Computed values

r2SCAN+U run on NiFe2V3(PO4)6 in P1, triclinic finished: K/μ = 3.02, longitudinal wave velocity = 7.67 km s⁻¹, shear wave velocity = 3.68 km s⁻¹, mean sound speed = 4.14 km s⁻¹, θD = 539 K, lower limit of lattice thermal conductivity = 1.6 W m⁻¹ K⁻¹
PBEsol+D3(BJ) run on AsOF in P2_1, monoclinic finished: directionally averaged hole effective mass (harmonic mean) = 1.836 m_e
r2SCAN+SOC run on Zr8Au in I4/mmm finished: D(E) averaged from about 0.2 eV below to about 0.2 eV above EF = 1.238 states/eV per atom
DFT-r2SCAN run on Ca2Pt5Ge3 in Ibam finished: hyperbolic bandwidth = 0.00 eV, average interband ε₂ between 800 and 2500 nm = 41
DFT-HSE06 run on umbite (K2ZrSi3O9·H2O), (001)-oriented surface, outermost layer H, subsurface H, O, half a plane of O, Si, half a plane of O, KO and KO, from the bulk band edges finished: surface IP = 9.15 eV
DFT-r2SCAN run on Mg4InSn in P4/mmm, tetragonal finished: calculated Eg (with SOC) = 0.00 eV
r2SCAN+rVV10 with HSE06 band edges run on LiBaAs in P-6m2, hexagonal, K-on-Ba substitution, at the chemical potential limit most favorable to the defect finished: energy of formation for net charge 0 with the electron chemical potential at the VBM = 1.21 eV, energy of formation for net charge -1 with the electron chemical potential at the VBM = 1.22 eV
r2SCAN with spin–orbit coupling run on KCr(C2O4)2·2H2O in C2/m, monoclinic finished: net spin magnetization = 0.15 T
DFT-r2SCAN run on ThAu in Cmcm, (110) surface, ending in Au over Th finished: outward shift δz of outer Au atoms with respect to mid-slab = -0.35 angstrom
r2SCAN with HSE06 band edges run on CuPt-ordered GaAs0.5P0.5, As-on-Ga antisite, Wyck. 3a, frac. coords. 0 0 0 finished: emission bandwidth at 300 K for hole capture by a center of charge 0 = 0.23 eV
r2SCAN shifted to the HSE06 gap run on MgNb2O6 (magnesium niobate) in P2_1/c, monoclinic finished: long-wavelength limit of the optical refractive index n∞ = 2.14, optical permittivity ε_opt = 4.57, 589 nm refractive index = 2.20, birefringence in the long-wavelength limit = 0.144, birefringence at 589 nm = 0.154, Abbe number Vd = 25
DFT-r2SCAN run on alpha-caesium bifluoride in I4/mcm, tetragonal finished: mean Cs on-site force constant = 36 N/m, mean H on-site force constant = 98 N/m, mean F on-site force constant = 113 N/m
MACE-MPA-0 (machine-learned potential) run on ScZrRuCu in P4mm, tetragonal finished: wavenumber of the lowest-lying optical phonon at the Brillouin zone centre (negative if imaginary) = 99.89 1/cm
r2SCAN+U run on BiCoSbO6 in P4_2nm, tetragonal finished: root-mean-square displacement of Bi along one axis at 0 K = 0.026 angstrom, root-mean-square displacement of Co along one axis at 0 K = 0.039 angstrom, root-mean-square displacement of Sb along one axis at 0 K = 0.029 angstrom, root-mean-square displacement of O along one axis at 0 K = 0.056 angstrom
DFT-r2SCAN run on Sr2RhH5 in I4mm, tetragonal finished: effective mass of electrons in the (001) plane = 0.83 m_e, electron mass parallel to the c-axis = 0.61 m_e
r2SCAN+rVV10 run on CrSnS3 in R-3, rhombohedral (remark: without LO-TO splitting) finished: highest-frequency Γ mode without LO–TO splitting = 360 1/cm
DFT-r2SCAN run on CoRhPt6 in P4/mmm, tetragonal finished: 450 nm reflectance = 70 %, 550 nm reflectance = 71 %, 633 nm reflectance = 73 %, 650 nm reflectance = 73 %
DFT-r2SCAN run on Ca2ScPd5Zn2 in P4/mbm, tetragonal finished: shortest Pd–Zn distance = 2.51 angstrom, shortest Sc–Pd distance = 2.81 angstrom, shortest Ca–Zn distance = 2.84 angstrom
DFT-r2SCAN run on KYbW2O8 in C2/c finished: bandgap pressure coefficient αP = 19.6 meV/GPa, calculated V(dE_g/dV) = -1.99 eV, calculated V(∂Eg^dir/∂V) = -2.11 eV, bulk modulus B = 102 GPa
DFT-HSE06 run on BaTb2S4 in Pnma, Ba vacancy (remark: 4f levels left out) finished: transition level ε(+2/0) measured from the VBM = 0.42 eV, transition level ε(+2/0) measured down from the CBM = 2.16 eV, transition level ε(0/-2) measured from the VBM = 0.73 eV, transition level ε(0/-2) measured down from the CBM = 1.85 eV
HSE06 with spin–orbit coupling run on 1T-titanium(IV) sulfide, electron transport finished: thermopower at 300 K for a doping level of 1e+18 cm⁻³ = -576 μV K⁻¹, thermopower at 300 K for a doping level of 1e+19 cm⁻³ = -379 μV K⁻¹, thermopower at 300 K for a doping level of 1e+20 cm⁻³ = -193 μV K⁻¹, thermopower at 300 K for a doping level of 1e+21 cm⁻³ = -68 μV K⁻¹
r2SCAN+rVV10 and r2SCAN run on ZnTe in P6422 (remark: signs depend on the cell's orientation) finished: d14 = 15.1 pC/N
DFT-r2SCAN run on Zn2BeTe3 in Cc, monoclinic, (010)-oriented surface finished: surface IP = 5.46 eV
GLLB-SC run on Mg2Cd3ZnSe6 in P-4m2 finished: calculated E_gap = 2.41 eV
r2SCAN+rVV10 run on C9H7CrO3 in P-1, triclinic finished: me* (DOS) = 12 m_e, effective DOS Nc (T = 300 K) = 1e+21 cm^-3, energy separation to the next conduction band = 1.28 eV, density of states effective mass of holes = 21 m_e, valence-band effective DOS at 300 K = 2.4e+21 cm^-3, VB1–VB2 splitting = 0.00 eV
DFT-r2SCAN run on Y2Co2Zn15 in R-3m finished: density of states at the Fermi level = 0.32 per eV per atom
DFT-r2SCAN run on Rb3CuF7 in P4/mbm finished: volume magnetization μ0M = 0.007 T
DFT-HSE06 run on Ba3GeTe5 in Pnma, orthorhombic finished: calculated direct band gap = 1.29 eV
DFT-HSE06 run on Sr2HfS4 in Pbam, (100) surface, 10.9 Å film finished: average distance from each atom to its closest neighbor = 2.633 angstrom, film thickness measured between the outermost atomic centers = 10.45 angstrom, minimum interatomic distance = 2.393 angstrom
r2SCAN+D3(BJ) run on 3R-niobium disulphide, P = 4 GPa finished: a = 3.291 angstrom, lattice parameter c = 17.31 angstrom, D_calc = 4.820 g/cc, average distance from each atom to its closest neighbor = 2.452 angstrom, minimum distance from Nb to its nearest neighbors = 2.450 angstrom, distance from Nb to its farthest first-shell neighbor = 2.457 angstrom; vs measured: NbS2 (3-layer polytype, R3m) at ambient pressure: a = 3.329, c = 17.91 Å; NbS2 (rhombohedral, R3m) at ambient pressure: density 4.4 g/cm³ (298 K)
DFT-r2SCAN run on Ca5Te3O14 in Cmce, orthorhombic, (110)-oriented surface, outermost layer O, subsurface O and 2 O, from the bulk band edges finished: surface electron affinity (EA) = 5.43 eV
DFT-HSE06 run on Ba3Mg3(TeO6)(PO4)2 in P321, trigonal finished: cell volume per atom = 14.5 Å³ per atom